At the HSE06 + SOC level, electrons in ZnTiTeO6 (space group P-31c) shows a S at carrier concentration 1e+18 cm⁻³ and T = 900 K of -710 μV/K, a S at carrier concentration 1e+19 cm⁻³ and T = 900 K of -512 μV/K, a S at carrier concentration 1e+20 cm⁻³ and T = 900 K of -316 μV/K and a S at carrier concentration 1e+21 cm⁻³ and T = 900 K of -135 μV/K.
According to r2SCAN with HSE06 band edges, the Va(P) defect in Ga₂Ca₃P₄ (space group No. 15) (site (0.15, 0.09, 0.94), multiplicity 8, Wyckoff letter f) (remark: further charges may be stable) has a number of unpaired spins in charge state +1 of 0.00, a number of unpaired spins in charge state 0 of 1, a number of unpaired spins in charge state -1 of 0.00 and a number of unpaired spins in charge state -3 of 0.00.
At the r2SCAN level, SnSc₆S₄ (space group No. 63) shows an elastic shear modulus of 42.9 GPa, an E-modulus of 112 GPa, a lateral contraction ratio ν of 0.30, a theoretical density of 4.01 g/cm³, a bulk modulus (K) of 93.5 GPa and a universal elastic anisotropy index of 0.84.
According to r2SCAN+rVV10, C4H8F2O6Pb2S2 (space group C2/c) has an energy above the convex hull of 115 meV atom⁻¹, an energy of cohesion of 4.34 eV per atom, a theoretical density of 4.24 g/cm³ and a heat of formation with spin-orbit effects included of -0.944 eV per atom.
At the r2SCAN level, a (111̄)-oriented NbTiAlO₆ surface (space group No. 7) shows a γ_surf of 1.13 J m⁻².
According to r2SCAN shifted to the HSE06 gap, calcium orthoarsenate (space group No. 12) has a principal refractive index at 589 nm (axis close to the bc-plane normal) of 1.71, a real part of the refractive index for E ∥ b at 589 nm of 1.76 and a 589 nm refractive index for polarization 4° off the c-axis of 1.76.
According to r2SCAN+U, CoTlCs₂F₆ (space group No. 71) has a mean atomic volume of 19.2 Å^3/atom.
According to r2SCAN, NbTiB₄ (space group No. 191) has an interband contribution to ε_2 at 0.5 eV of 41, an interband contribution to ε_2 at 0.75 eV of 26, an interband contribution to ε_2 at 1 eV of 27, an interband contribution to ε_2 at 1.25 eV of 24, an interband contribution to ε_2 at 1.5 eV of 18 and an interband contribution to ε_2 at 2 eV of 15.
At the r2SCAN+U level, Fe₂Bi₅O₁₂ (space group No. 12) shows an elastic constant C46 of 2.9 GPa.
At the r2SCAN level, Ca2CuIn3 (space group Cm) shows an elastic constant C44 of 33.6 GPa, an elastic constant C55 of 28.9 GPa, an elastic constant C66 of 31.5 GPa, an elastic constant C15 of 4.1 GPa, an elastic constant C25 of 9.1 GPa and an elastic constant C35 of 0.5 GPa.
At the r2SCAN level, Cu₄RhCa (space group No. 216) shows a calcium electric field gradient (V_zz) of 0.00 ×10²¹ V/m², a rhodium electric field gradient (V_zz) of 0.00 ×10²¹ V/m², a copper electric field gradient (V_zz) of -1.83 ×10²¹ V/m², a copper electric field gradient (EFG) asymmetry parameter of 0.00, a magnitude of e²qQ/h at the Cu site of 9.75 MHz and a max. NQR freq. (Cu) of 4.87 MHz.
At the r2SCAN level, a Pt₃Ga contact to InAlAs₂ (001) shows an energy per unit interface area of -0.15 J m⁻².
According to r2SCAN+rVV10, In₂SrTe₂Se₂ (space group No. 66) has an energy above the convex hull of 40 meV atom⁻¹, an energy of cohesion of 3.54 eV per atom, a theoretical density of 5.31 g/cm³ and a heat of formation with spin-orbit effects included of -1.013 eV per atom.
At the r2SCAN level, amorphous germanium-antimony-tellurium-selenium (10 at.% Ge, 5 at.% Sb, 19 at.% Te and 66 at.% Se) (remark: a learned potential made the glass) shows a DC dielectric constant of 14.089.
At the r2SCAN+U level, NpFeAg₂O₆ (space group No. 12) shows a density-of-states mass of conduction electrons of 8.7 mₑ, a 300 K effective density of conduction-band states N_C of 6.4e+20 cm^-3, a spacing of the two lowest conduction bands in the spin channel of the CBM of 0.07 eV, a hole effective mass m_p* of 3.2 mₑ, a hole DOS effective mass of 4.7 mₑ and an effective valence band density of states (300 K) of 2.6e+20 cm^-3.
According to r2SCAN, HfAgRbTe₃ (space group No. 11) has a theoretical density of 6.33 g/cm³, a formation energy ΔE_cp relative to the most competing phases of -5 meV atom⁻¹ and an energy of cohesion of 3.72 eV per atom.
According to r2SCAN+rVV10 shifted to the HSE06 gap, Sc(IO3)3 (space group R-3) has a long-wavelength limit of the optical refractive index n_∞ of 2.03, a high-frequency dielectric constant of 4.10, a n at 589 nm of 2.08, a zero-frequency electronic birefringence Δn(0) of 0.081, a birefringence (λ = 589 nm) of 0.090 and an Abbe number (ν_d) of 28. In the lab, Sc(IO3)3 (P63) shows a size of the birefringence of 0.219 (at 546 nm).
According to r2SCAN, Sn₂Zn₃PtNi (space group No. 194) has an unscreened plasma energy of the conduction electrons of 5.67 eV, a minimum unscreened plasma energy over polarizations of 4.83 eV, a lowest plasmon energy of 14.09 eV, a total solar absorptance of an opaque surface of 38 %, a light transmittance τ_v of a 10 nm layer of 20 % and a hyperbolic spectral bandwidth Δ(ħω) of 0.00 eV.
At the r2SCAN+rVV10 level, SnAlSr₂Te₅ (space group No. 36) shows a density of states at the Fermi energy including spin-orbit interaction of 0.28 per eV per atom.
At the r2SCAN+rVV10 level, C₁₂H₁₂ClCuN₅O₆ (space group No. 2) shows a Cu 3d electron count per atom (filled states) of 9.3, an occupied Cu 3d band center relative to the valence band maximum of -1.97 eV, a C 2p electron count per atom (filled states) of 2.7, an occupied C 2p band center relative to the valence band maximum of -5.22 eV, an O 2p electron count per atom (filled states) of 4.8 and an occupied O 2p band center relative to the valence band maximum of -3.75 eV.
At the r2SCAN level, orthorhombic lithium magnesium nitride shows a pressure coefficient of the highest-frequency mode of 6.5 cm-1/GPa, a mode Grüneisen parameter γ of the highest optical phonon of 1.08, a smallest Gruneisen parameter of phonon modes at 50 cm-1 and above of 0.52 and an elastic bulk modulus of 104 GPa.
At the r2SCAN level, Co₇W (space group No. 187) (calculated at 600 K) shows a median mean free path of heat-carrying phonons of 6.9 nm, a thermal-conductivity-weighted median phonon group velocity of 2.5 km/s and a median phonon scattering time for heat-carrying modes of 2.9 ps.
According to r2SCAN+U, CeBiFe2O6 (space group Pc) has an electron effective mass m_e* at 12° from c of 8.2 mₑ, an effective electron mass in the b direction of 10 mₑ and an effective mass of electrons at an angle of 12° to the normal of the (100) plane of 12 mₑ.
At the r2SCAN level, Sm2ZrS5 (space group Pnma) (at 600 K) shows a cutoff frequency for 50% of the phonon heat transport of 46 cm-1 and a cutoff frequency for 90% of the phonon heat transport of 125 cm-1.
According to r2SCAN, Ni₂Ca₃Ge₄ (space group No. 12) has a colour parameter L* of 72, a CIELAB red-green coordinate a* of 1, a yellowness (b*) of 4 and a C* (CIELAB color) of 5.
At the r2SCAN + SOC level, YRhTe (space group F-43m) shows a VB split-off energy of 0.26 eV, a valence-band spin splitting of 0.00 meV and a spin splitting of the conduction band of 0.00 meV.
According to r2SCAN+rVV10 with HSE06 band edges, Pm-3m TmTl(100) on R-3m SnSb2Te4(0001), fit 2 (remark: this method failed a lab check: a barrier's change between two metals on one substrate; 4f levels left out) has a Schottky barrier Φ_n of 0.113 eV and a Schottky barrier Φ_p of 0.105 eV.
At the r2SCAN with HSE06 band edges level, the S(In) defect in InLaS₃ (space group No. 62) (under the most favorable growth conditions for the defect) (remark: further charges may be stable) shows a defect formation enthalpy with the Fermi energy at midgap of 1.53 eV.
According to PET-OMat, harmonic, on a structure that the potential relaxed and DFT didn't, VTiTbN₄ (space group No. 33) has a lowest Γ-point optical phonon frequency from a machine-learned potential (negative if imaginary) of 73 cm-1, a ML-potential frequency of the top Gamma-point phonon excluding the LO shift of 837 cm-1, a minimum phonon frequency over cell-doubling q-points with a machine-learned interatomic potential (negative values denote imaginary frequencies) of 45 cm-1, an imaginary soft-mode frequency from an ML potential (most negative value, 0 if none) of 0 cm-1, an upper limit of the phonon spectrum predicted by an ML potential of 857 cm-1 and a first moment of the normalised phonon DOS from a machine-learned potential of 391 cm-1.
At the PET-MAD-S 1.6+D3(BJ) (machine-learned potential) level, ordered Ag₂Cu₂TiSe₀.₅S₃.₅ (space group No. 8) (large pair separation) shows an energy of the pair relative to the two isolated defects of -0.004 eV.
At the r2SCAN with HSE06 band edges level, N on Se's site in Cu2MgSiSe3S (space group Cm) (site 4b at 0.12 0.23 0.74) (remark: further charges may be stable) shows an ε(1−/0) − E_v of 0.52 eV and an E_c − ε(1−/0) of 1.70 eV.
At the r2SCAN level, Ag₄NiMg₅ (space group No. 123) shows an elastic shear modulus of 30.7 GPa, an E-modulus of 81.0 GPa, a lateral contraction ratio ν of 0.32, a theoretical density of 5.92 g/cm³, a bulk modulus (K) of 74.8 GPa and a universal elastic anisotropy index of 3.8.